Compound, Symmetry, System, Method, Remark, Result, lab value
LaTlSiS4, P21, -, r2SCAN+rVV10, -, E_f -1.42 eV per atom, -
Cu(100) contact to 1L-BiOCl, -, -, r2SCAN+rVV10 with HSE06 band edges, "this method failed a lab check: a barrier's change between two contacts, against spectra", EF − Ev at the interface 3.879 eV, -
PtTe2(0001) (P-3m1) on top of PdSe(100) (P42/mbc), -, -, r2SCAN+rVV10, -, minimum distance across the interface d_min 2.58 Å; interface dipole potential step ΔV -0.95 eV, -
HoGa3, R-3m, -, r²SCAN, -, orbital-resolved DOS at EF for Ho 5d (eV⁻¹ per Ho atom) 0.40; orbital-resolved DOS at EF for Ga 4s (eV⁻¹ per Ga atom) 0.072; orbital-resolved DOS at EF for Ga 4p (eV⁻¹ per Ga atom) 0.22, -
MnSr2O3, Immm, -, r²SCAN, -, E_f -2.67 eV per atom, -
yttrium carbodiimide, R-3c, "(01-12) surface, N termination above C, from the bulk band edges", HSE, -, E_vac − E_CBM 1.86 eV, -
Ag2CuCa8, Cm, -, r²SCAN, -, density of states at the Fermi energy 0.83 per eV per atom, -
U4Ba3N9, R-3m, -, r²SCAN, -, saturation magnetization 0.13 T; spin polarization at EF 100 %, -
ordered Sr0.5Ca1.5Ag3In, R3m, -, r²SCAN, -, lowest zone-centre optic mode frequency (negative when imaginary) 51.90 cm⁻¹, -
LiTa2Ru3, P4/mmm, -, r²SCAN, -, cell volume per atom 14.7 Å3/atom, -
Al10Mn2Sc, Cmcm, -, r²SCAN, -, cell volume per atom 15.7 Å3/atom, -
CoSO4·H2O, C2/c, -, r2SCAN+U, -, compression modulus 61 GPa, "bulk modulus = 53 GPa (single crystal, 295 K, single-crystal XRD in a diamond anvil cell)"